Computed values

We ran r²SCAN on YMn2Cu2As2Te2 [P-3m1, no. 164] and found that its volume per atom is 23.1 Å³/atom.
We ran AM05 on Hf2C [R-3m, no. 166] and found that its volume per atom is 15.9 Å³/atom.
We ran HSE12 on rock-salt ScN [Fm-3m] and found that its volume per atom is 11.3 Å³/atom. Experiment gives it a volume of 11.46 Å³/atom (diffraction).
When Ru2CuAl [P2/m] is calculated with GGA-PBEsol, the volume per atom is 13.1 Å³/atom.
We ran r²SCAN on InGa3AsSb3 [Cm, no. 8] (under 3 GPa) and found that its volume per atom is 22.3 Å³/atom.
We ran HISS on rock salt yttrium nitride and found that its volume per atom is 14.5 Å³/atom. Experimentally, it has a volume of 14.50 Å³/atom (diffraction).
When Fr4PoSe [P4/mmm, no. 123] is calculated with r²SCAN+rVV10, the volume per atom is 57.4 Å³/atom.
When Bi2SeS2 [R-3m, no. 166] is calculated with r²SCAN+rVV10, the volume per atom is 27.1 Å³/atom.
We ran r²SCAN on Y4CoAu3Pb4 [P-43m, no. 215] and found that its volume per atom is 25.5 Å³/atom.
When V6WCr5 [Cmmm, no. 65] is calculated with r²SCAN, the volume per atom is 13.0 Å³/atom.
When rock salt manganese(II) oxide [Fm-3m, no. 225] is calculated with r²SCAN+U, the volume per atom is 11.0 Å³/atom. Measurements on it find a volume of 11.02 Å³/atom (diffraction).
We ran PET-OMat-S (machine-learned potential) on Mo5Ni4 [I4/mmm, no. 139] (-1% strain applied along the [110] axis) and found that its volume per atom is 13.4 Å³/atom.
When Co5Al6 [Immm] is calculated with PET-OMat-S (machine-learned potential), the volume per atom is 12.5 Å³/atom.
When MgZrCoRh [F-43m, no. 216] is calculated with r²SCAN, the volume per atom is 15.7 Å³/atom.
We ran r²SCAN on magnesium aluminate (MgAl2O4) [Cmcm, no. 63] and found that its volume per atom is 8.5 Å³/atom. In the lab, MgAl2O4 (Fd-3m) shows a volume of 9.42 Å³/atom (diffraction).
We ran PET-OMat-S (machine-learned potential) on PdNiSn4 [R-3m, no. 166] and found that its volume per atom is 22.2 Å³/atom.